We ran r2SCAN on Zr2TiPd4As4 (Pm) and found that its n(Zr 4d) per atom summed over filled states is 3.0, its mean energy of the filled zirconium 4d states measured from the Fermi level is -2.95 eV, its n(Ti 3d) per atom summed over filled states is 2.9, its mean energy of the filled titanium 3d states measured from the Fermi level is -2.16 eV, its n(Pd 4d) per atom summed over filled states is 9.2 and its mean energy of the filled palladium 4d states measured from the Fermi level is -3.70 eV.
When ZrFe4B2 (P42/mnm) is calculated with r2SCAN (remark: metallic, and in good metals electrons carry most of the heat), the Pugh ratio (K/G) is 1.69, the longitudinal sound velocity is 6.77 km/s, the sound velocity v_T (shear mode) is 3.89 km/s, the mean sound velocity v_m is 4.32 km/s, the T_Debye is 579 K and the theoretical minimum κ_L is 1.6 W/mK.
When P63/mmc Er(0001) on Fm-3m GeTe(100) is calculated with r2SCAN+rVV10 with HSE06 band edges (remark: this method failed a lab check: a barrier's change between two metals on one substrate; 4f levels left out), the Schottky barrier Φ_n is 0.25 eV and the Schottky barrier Φ_p is 0.03 eV.
When MnIrCoGe (F-43m) is calculated with optB88-vdW, the magnetic moment is 1.25 Bohr magnetons per atom.
We ran r2SCAN+rVV10 on Sr2NAt (R-3m) and found that its VB1–VB2 splitting is 0.00 eV.
When Ca2Ir3PdAs4 (P-4m2) is calculated with r2SCAN, the interband ε_2 at 3 eV is 8.1 and the interband ε_2 at 5 eV is 6.8.
We ran GW (G0W0@r2SCAN) on Ba3P4 (Fdd2) and found that its calculated band gap E_g is 1.29 eV.
We ran r2SCAN on Pd5CuAl4 (P4/mmm) and found that its ε′(633 nm) is -11 and its imaginary permittivity ε″ at 633 nm is 7.5.
When In4Se3S2 (C2/m) is calculated with r2SCAN+rVV10, the calculated band gap E_g is 0.00 eV.
When ZrPtZn11 (C2/m) is calculated with r2SCAN, the EFG tensor eigenvalue V_zz for Zr is -1.82 ×10²¹ V/m², the Zr quadrupolar asymmetry parameter η_Q is 0.42, the Zr quadrupolar coupling constant C_Q (absolute value) is 7.73 MHz and the highest nuclear quadrupole resonance frequency of zirconium is 2.24 MHz.
When MgCoAl4 (Pmma) (pair: Al Mg) is calculated with PET-OMATPES, in a cluster expansion on structures that the potential relaxed and DFT didn't (remark: or higher), the onset temperature of the fully disordered phase (ML-potential cluster expansion) is 4000 K.
We ran r2SCAN on RbLiZnH4 (P21/m) and found that its ΔE_f is -0.29 eV per atom.
We ran HSE06 on monoclinic Sr2MnMoO6 and found that its largest sphere-integrated Mn moment magnitude is 4.18 μB. In experiments on Sr2MnMoO6 (P21/c), the ordered moment is 4.17 μB (for Mn, 1.8 K, neutron powder diffraction).
When Ba2MnSi2O7 (P-421m) is calculated with r2SCAN+U, the V/N is 15.7 Å³/atom.
When V7Pd9 (I4/mmm) (on the lattice of Mn7Pd9) is calculated with HSE06, the average DOS within approximately ±0.4 eV of the Fermi level is 0.832 states/eV per atom.
When CaMnRhP2 (I-4m2) (-0.5% uniaxial deformation along [100]) is calculated with MACE-MPA-0 (machine-learned potential), the minimum optical phonon frequency ω_min at the Γ point (imaginary modes negative) is 143.8 cm⁻¹.
We ran r2SCAN+rVV10 on C12H19N3O5 (C2) and found that its conduction-band effective mass is 41.00 m_0.
We ran r2SCAN on Ca3Pd2Sn7 (Cmmm) and found that its orbital-resolved DOS at E_F for Ca 3d (eV⁻¹ per Ca atom) is 0.29, its orbital-resolved DOS at E_F for Pd 4d (eV⁻¹ per Pd atom) is 0.20, its orbital-resolved DOS at E_F for Sn 5s (eV⁻¹ per Sn atom) is 0.077 and its orbital-resolved DOS at E_F for Sn 5p (eV⁻¹ per Sn atom) is 0.40.
We ran r2SCAN+rVV10 on Fm-3m Ag(110) on F-43m ZnSe(110) and found that its d_min (film–substrate) is 2.60 Å and its interface dipole barrier is -0.618 eV.
We ran r2SCAN on Zn5Sc3 (Cmmm) and found that its average DOS within approximately ±0.2 eV of the Fermi level is 0.439 states/eV per atom, its G_VRH is 42.91 GPa, its E_Hill is 109.7 GPa, its Poisson's ratio ν_H in the Hill approximation is 0.278, its v_L (polycrystal) is 5.027 km/s and its aggregate shear-wave velocity V_S is 2.788 km/s.
When Ge3Si4C3 (Cm) (pressure: 4 GPa) is calculated with PET-OMAD-S (machine-learned potential), the V/N is 13.7 Å³/atom.
When a cubic cadmium selenide (111)A/hexagonal lanthanum fluoride selenide (0001) stack is calculated with r2SCAN+rVV10, the work of separation W_sep is 1.12 J/m2, the d_min (film–substrate) is 2.55 Å and the interface dipole barrier is -0.98 eV.
We ran PET-OMat-S (machine-learned potential) on AcAg2BS4 (I222) (-3.6% uniaxial deformation along [100]) and found that its V/N is 20.1 Å³/atom.
When Li3PdGa3O8 (R-3m) is calculated with HSE06, the calculated band gap E_g is 3.65 eV.
We ran r2SCAN on EuMgNi2Ge2 (P-3m1) and found that its EFG tensor eigenvalue V_zz for Eu is -3.37 ×10²¹ V/m², its Eu quadrupolar asymmetry parameter η_Q is 0.04, its Eu quadrupolar coupling constant C_Q (absolute value) is 73.7 MHz, its highest nuclear quadrupole resonance frequency of europium is 22.1 MHz, its EFG tensor eigenvalue V_zz for Mg is 1.55 ×10²¹ V/m² and its Mg quadrupolar asymmetry parameter η_Q is 0.01.
When Ag2PbSnO4 (P-6m2) is calculated with MACE-MPA-0 (machine-learned potential), the minimum optical phonon frequency ω_min at the Γ point (imaginary modes negative) is -49.01 cm⁻¹.
We ran r2SCAN on ordered Cd0.5Hg0.5Se0.25Te0.75 (R3m) and found that its mass per unit volume is 6.695 g/cm^3, its mean distance to the closest neighbouring atom is 2.772 Å, its a is 4.574 Å, its lattice parameter c is 44.67 Å and its average distance from the Hg site to its 4 nearest neighbors is 2.828 Å.
We ran r2SCAN+rVV10 on Bi4InS7 (Cm) and found that its nearest-neighbour In–S distance is 2.61 Å and its nearest-neighbour Bi–S distance is 2.68 Å.
We ran r2SCAN+rVV10 on Cs2S (Pnma) and found that its Cs root mean square displacement (1D RMSD) at 0 K is 0.052 Å and its S root mean square displacement (1D RMSD) at 0 K is 0.067 Å.
We ran r2SCAN on a crystalline tantalum electrode on a-HfSiO4, with 2 O/nm² at the interface (remark: a learned potential made the glass; this method failed its lab check) and found that its effective work function (EWF) is 4.149 eV.
When corkite (PbFe3(PO4)(SO4)(OH)6) (T = 300 K) is calculated with r2SCAN+U, the frequency ω at which the normalized cumulative κ_L reaches 50% is 82 cm⁻¹ and the frequency ω at which the normalized cumulative κ_L reaches 90% is 275 cm⁻¹.
When LiMgPtGe (F-43m) is calculated with r2SCAN, the plasma frequency ω_p is 6.51 eV, the rms electron group velocity at E_F is 9.26 ×10⁵ m/s and the figure of merit ρ_0λ is 11.1 ×10⁻¹⁶ Ω m².